DFT results

1T-LiTiS<sub>2</sub> by PBE => net moment 0.0 μB/atom
Hg1 Pb1 Sr1 (P6<sub>3</sub>mc, hexagonal) by r²SCAN => density 8.99 g/cm³, energy above competing phases -39 meV/atom, cohesive energy 2.28 eV/atom, states at Fermi level 0.12 per eV per atom
F6 Ni1 Tl2 Zn1 (P4/mmm, tetragonal) by r²SCAN+U => volume 14 Å³/atom
tetragonal BaCu<sub>2</sub>S<sub>2</sub>, (001)-plane biaxial strain: +2% by PBEsol => strain normal to the (001) plane -1.673 %
Li2 Mn1 O4 V1 (Pc, monoclinic) by r²SCAN+U => energy of formation -2.3 eV/atom
Al1 Co1 Rh1 Ti1 (P4mm, tetragonal) by PBEsol => volume 13 Å³/atom
Rb3 S4 Ta1 (I-43m, cubic) by PBE => energy of formation -1.3 eV/atom
Al1 O4 W1 (Immm, orthorhombic) by r²SCAN => volume 10 Å³/atom; vs observed: Al1 O4 W1 (C2/m): volume = 9.78 Å³/atom (diffraction)